Computed values

Nb$_4$Mo$_3$Ru (No. 47); HSE; average volume per atom 16.2 A^3/atom
TaN (P-6m2); r²SCAN; average volume per atom 10.7 A^3/atom; vs observed: TaN (P6/mmm): volume 11.28 Å³/atom (diffraction)
CaMg$_{30}$VO$_{32}$ (No. 123); r2SCAN+U; average volume per atom 9.5 A^3/atom
Sc6GaBi (P4/mmm); r2SCAN+rVV10; average volume per atom 22.4 A^3/atom
Cd$_2$Pb$_3$S$_3$Se$_2$ (No. 166); r²SCAN; average volume per atom 25.1 A^3/atom
Ta2Al3 (C2/m); r²SCAN; average volume per atom 16.4 A^3/atom
Mn6InGa3Al2 (Cm); SevenNet-l3i5 (machine-learned potential); average volume per atom 14.0 A^3/atom
Au$_3$NbSe$_3$Te (No. 160); GGA-PBEsol; average volume per atom 27.5 A^3/atom